CaRh2P2 [I4/mmm] by PET-OMAD-S (machine-learned potential) -> mean atomic volume 15 Å3/atom
rock-salt ScAs [Fm-3m] by DFT-r2SCAN -> direction-averaged Drude plasma frequency 2.599 eV, direction-averaged ρλ 52.41 10⁻¹⁶ Ω m², Poisson's ratio (Voigt–Reuss–Hill average) 0.227, polycrystalline longitudinal elastic wave velocity vl 5.984 km s⁻¹, transverse elastic wave velocity in the polycrystal 3.554 km s⁻¹, Debye characteristic temperature from elastic data 428.0 K
BaCo2Ge2 [I4/mmm] by DFT-r2SCAN -> mean atomic volume 20 Å3/atom
ε-TiH2 [I4/mmm] by DFT-r2SCAN -> calculated band gap 0.0 eV; vs measured: TiH2 (Fm-3m): band gap = 0 eV (metallic, no gap)
GdNiAl4 [Cmcm] by DFT-r2SCAN -> largest atomic magnetic moment 7.13 μB, magnetisation μ0M 0.00 T, magnitude of the spin polarisation P at the Fermi energy 0.0 %, energy gain of the FM state over the most stable alternative spin configuration -19 meV per magnetic atom
MgMn2N2 [C2/m] by DFT-r2SCAN -> enthalpy of formation -0.7 eV atom⁻¹
Ta4RuB4 [Immm] by DFT-PBE -> ρ 13.73 g/cm3, energy relative to competing phases 21 meV/atom, cohesive energy per atom 7.88 eV atom⁻¹, DOS at the Fermi level 0.49 per eV per atom
RuCoGa2 [P4/mmm] by DFT-PBE -> mean density of states in a window of roughly ±0.2 eV centred on EF 0.611 states/eV per atom, average vF 3.484 10⁵ m/s, Hill-averaged shear modulus GH 86.77 GPa, modulus of elasticity (Hill average) 226.1 GPa, elastic tensor component C11 277.4 GPa, elastic tensor component C12 143.2 GPa
LiB3F10 [P1] by DFT-r2SCAN -> ρ 2.27 g/cm3, cohesive energy per atom 5.14 eV atom⁻¹
3C-SiC [F-43m], external pressure of 2 GPa by DFT-PBE -> Hill-averaged shear modulus GH 188.9 GPa, modulus of elasticity (Hill average) 440.7 GPa, elastic tensor component C11 391.6 GPa, elastic tensor component C12 134.6 GPa, elastic tensor component C44 244.5 GPa; vs measured: SiC (F-43m) at ambient pressure: C44 = 236 GPa; SiC (cubic, F-43m) at ambient pressure: C11 = 390 GPa; SiC (zinc blende (3C, beta), F-43m) at ambient pressure: shear modulus = 192 GPa (quoted earlier experiment); SiC (β, F-43m) at ambient pressure: C12 = 142 GPa (single crystal, 298 K); SiC (β, zincblende, F-43m) at ambient pressure: Young's modulus = 390 GPa (approximate)
Na-doped CuI (10^16 cm⁻³) grown at 350 °C with an anion share of 0.74 by VASP (PBEsol with hybrid band edges) -> log10 p (cm^-3) 19.13, acceptor ionization energy 0.150 eV, solid solubility as log10(atoms/cm³) 17.27, supersaturation in energy terms -0.157 eV
Sc2Ge2O7 [C2/c] by DFT-r2SCAN -> mean atomic volume 10 Å3/atom
Pr2O3 [R-3c] by DFT-r2SCAN -> ρ 6.39 g/cm3; vs measured: Pr2O3 (hexagonal, P-3m1): density = 7.07 g/cm³ (printed as relative density)
Hg6SSe2Te3 [P3m1] by Stillinger-Weber (force field) -> compression modulus 48 GPa
BiTaO4 [P2/c] by r²SCAN+rVV10 -> ρ 9.55 g/cm3, cohesive energy per atom 6.17 eV atom⁻¹; vs measured: BiTaO4 (phase not stated): density = 9.149 g/cm³ (from XRD lattice parameters)
YSbBr6 [R3] by DD-RSH-CAM with spin-orbit coupling -> calculated band gap 4.6 eV
TiTa2O6 [P4_2/mnm] by DFT-r2SCAN -> largest atomic magnetic moment 0.90 μB, magnetisation μ0M 0.00 T, energy gain of the FM state over the most stable alternative spin configuration -30 meV per magnetic atom
LuScN2 [R-3m] by DFT-r2SCAN -> ρ 8.35 g/cm3, energy relative to competing phases 22 meV/atom, cohesive energy per atom 6.59 eV atom⁻¹
Ir2SbAsTe2 [Pc] by DFT-r2SCAN -> mean atomic volume 21 Å3/atom
In2PAs [I-42d] by GFN1-xTB (tight binding) -> mean atomic volume 27 Å3/atom
Li3WO3N [Pc] by DFT-r2SCAN -> ρ 6.03 g/cm3, energy relative to competing phases 18 meV/atom, cohesive energy per atom 5.23 eV atom⁻¹
Sr2ScTaO6 [P21/c] by DFT-r2SCAN -> compression modulus 165 GPa
Ni4Nb2O9 [C2/c] by r²SCAN+U -> current spin polarization P (maximized over direction) 0.0 %, max. AM spin splitting 0.00 eV, average altermagnetic spin splitting 0.000 eV, altermagnetic (AM) stabilisation energy ΔE = min(E_non-AM) − min(EAM) -0.8 meV per magnetic atom
ThZnSi [P6_3/mmc] by DFT-r2SCAN -> enthalpy of formation -0.7 eV atom⁻¹
Zr2BI2 [P-3m1] by DFT-PBEsol -> ρ(300 K) 38 micro-ohm cm
AlCu [R-3m] by AM05 -> mean density of states in a window of roughly ±0.2 eV centred on EF 0.302 states/eV per atom, average vF 9.512 10⁵ m/s, direction-averaged Drude plasma frequency 8.214 eV, Drude ħω_p (ab-plane component) 8.576 eV, Drude plasma energy ħω_p along the c axis 7.438 eV, direction-averaged ρλ 7.753 10⁻¹⁶ Ω m²
NaTl-type LiZn by PET-OMAD-S (machine-learned potential) -> polycrystalline longitudinal elastic wave velocity vl 4.409 km s⁻¹, transverse elastic wave velocity in the polycrystal 2.528 km s⁻¹, Debye characteristic temperature from elastic data 348.0 K
Cs2Li2MgCrTe4 [C2/m] by DFT-r2SCAN -> largest atomic magnetic moment 3.68 μB
In3N2As [P3m1] by PW91 -> calculated band gap 0.0 eV
KMnTe2 [I-4m2] by r²SCAN+rVV10 -> enthalpy of formation -0.7 eV atom⁻¹
MgO by DFT (LDA) -> 1/α at 30.4 nm (TDDFT) 32.6 nm, 1/α at 58.4 nm (TDDFT) 7.9 nm, TDDFT reflectance at 30.4 nm 0.36 %, TDDFT reflectance at 58.4 nm 18.5 %, ratio of the absorption depth at 30.4 nm to that at 58.4 nm 4.1
SnGe6Si [P3m1], Al substitutional on Sn (Al_Sn), site fraction 1/4 by GFN1-xTB (tight binding) -> mean density of states in a window of roughly ±0.4 eV centred on EF 0.126 states/eV per atom